First-principles data

Task: estimate the DFT-r2SCAN result for Ca5Pd6Si6 [Im-3m, #229].
Answer: rigidity modulus 51.2 GPa, Young's modulus of elasticity 128 GPa, negative ratio of transverse to axial strain 0.25, mass density 5.11 g/cm³, K 86.3 GPa and elastic anisotropy index Aᵁ 0.05

Q: What does DFT-r2SCAN give for Fe3Al2Si3 [P-1, #2]?
A: The rigidity modulus is 132 GPa and the Young's modulus of elasticity is 321 GPa.
Experiment gives it a shear modulus of 102 GPa (polycrystal, 98% dense, ultrasonic sound velocities) and a Young's modulus of 249 GPa (polycrystal, 98% dense, ultrasonic sound velocities).

Q: What does DFT-r2SCAN give for AuZnAl [Fddd, #70]?
A: The rigidity modulus is 17.6 GPa, the Young's modulus of elasticity is 50.1 GPa, the negative ratio of transverse to axial strain is 0.42, the mass density is 8.83 g/cm³, the K is 105 GPa and the elastic anisotropy index Aᵁ is 0.59.

Q: What does DFT-r2SCAN give for LaMnRuSi2 [I-4m2, #119]?
A: The rigidity modulus is 77.9 GPa, the Young's modulus of elasticity is 192 GPa, the negative ratio of transverse to axial strain is 0.23, the mass density is 6.57 g/cm³, the K is 118 GPa and the elastic anisotropy index Aᵁ is 0.43.

Q: What does DFT-PBEsol give for NbGe [Pnma]?
A: The rigidity modulus is 46 GPa and the Young's modulus of elasticity is 127 GPa.

Task: estimate the DFT-r2SCAN result for CaIr3Si2 [P6/mmm, #191].
Answer: rigidity modulus 108 GPa, Young's modulus of elasticity 274 GPa, negative ratio of transverse to axial strain 0.27, mass density 11.4 g/cm³, K 195 GPa and elastic anisotropy index Aᵁ 0.12

Task: estimate the DFT-r2SCAN result for Mn2FeZnC [P4/mmm, #123].
Answer: rigidity modulus 75.4 GPa, Young's modulus of elasticity 190 GPa, negative ratio of transverse to axial strain 0.26, mass density 6.75 g/cm³, K 134 GPa and elastic anisotropy index Aᵁ 0.36

Task: estimate the r2SCAN+rVV10 result for AuBO3 [P21/c].
Answer: rigidity modulus 34.2 GPa, Young's modulus of elasticity 89.8 GPa, negative ratio of transverse to axial strain 0.31, mass density 7.33 g/cm³, K 48.4 GPa and elastic anisotropy index Aᵁ 31

Task: estimate the DFT-r2SCAN result for CoFe2N3 [Imm2, #44].
Answer: rigidity modulus 53 GPa and Young's modulus of elasticity 141 GPa

Task: estimate the DFT-r2SCAN result for SrRu2Zn2C [P4/mmm, #123].
Answer: rigidity modulus 74.4 GPa, Young's modulus of elasticity 187 GPa, negative ratio of transverse to axial strain 0.26, mass density 7.49 g/cm³, K 123 GPa and elastic anisotropy index Aᵁ 0.46

Task: estimate the DFT-PBEsol result for ZrSiS (zirconium silicon sulfide) [P4/nmm, #129].
Answer: rigidity modulus 96 GPa and Young's modulus of elasticity 235 GPa

Q: What does r2SCAN+rVV10 give for C14H12N2O8 [P-1, #2]?
A: The rigidity modulus is 12.5 GPa, the Young's modulus of elasticity is 32.6 GPa, the negative ratio of transverse to axial strain is 0.31, the mass density is 1.77 g/cm³, the K is 20.0 GPa and the elastic anisotropy index Aᵁ is 12.